DFT results

formula & space group & system & experiment & functional & computed direct band gap [eV] \\
\hline
rhombohedral ordered GeS0.5Te0.5 & R3m, No. 160 & +1.5% biaxial strain in (0001), no Poisson relaxation & - & PBE0@PBE & 1.458 \\
BeCdSeTe & Pmm2 & - & - & GW (G₀W₀@PBE) & 1.891 \\
hexagonal zinc telluride & P6422, No. 181 & - & ZnTe (F-43m): band gap = 2.39 eV (2 K) & HSE06@PBE & 0.989 \\
cubic antiperovskite Ca3NSb & - & - & - & PBE & 0.392 \\